Values from experiment

## Pt (fcc, Fm-3m, 4 atoms per cell)
Experimental results
unit cell volume: 60.24 Å³

## C5H3NO2 (C2/c, 88 atoms per cell, 293 K, diffraction)
Experimental results
unit cell volume: 939.5 Å³

## SrTiO3 (perovskite, Pm-3m, Z = 1, 298 K, cubic or pseudocubic cell)
Experimental results
unit cell volume: 59.55 Å³

## InN (P63mc, Z = 2)
Experimental results
unit cell volume: 61.4 Å³

## Sc4BCl6 (Pbam, Z = 2, diffraction)
Experimental results
unit cell volume: 514.9 Å³

## NaAmH9C6O8 (P213, 100 atoms per cell, 100 K, diffraction)
Experimental results
unit cell volume: 1190 Å³

## LuH3 (hexagonal (hcp-LuH3), P-3c1, 24 atoms per cell, powder, X-ray diffraction refinement)
Experimental results
unit cell volume: 213.2 Å³

## BaEr2NiO5 (Immm, 18 atoms per cell, diffraction)
Experimental results
unit cell volume: 243.6 Å³

## CdYb2Se4 (spinel, Fd-3m, 56 atoms per cell)
Experimental results
unit cell volume: 1537 Å³

## Nb5Ge3 (β, Mn5Si3 type, P63/mcm, 16 atoms per cell)
Experimental results
unit cell volume: 277 Å³

## YbMn2O5 (Pbam, 32 atoms per cell, diffraction)
Experimental results
unit cell volume: 342.9 Å³

## ErH2 (Fm-3m, Z = 4, diffraction)
Experimental results
unit cell volume: 134.5 Å³

## Pr5Si4 (Zr5Si4 type, P41212, 36 atoms per cell)
Experimental results
unit cell volume: 930.5 Å³

## PrH2 (fcc, Fm-3m, Z = 4)
Experimental results
unit cell volume: 167.9 Å³

## MnTe (B8_1, P63/mmc, Z = 2)
Experimental results
unit cell volume: 100.8 Å³

## Al2HgS4 (I-4, Z = 2, diffraction)
Experimental results
unit cell volume: 309 Å³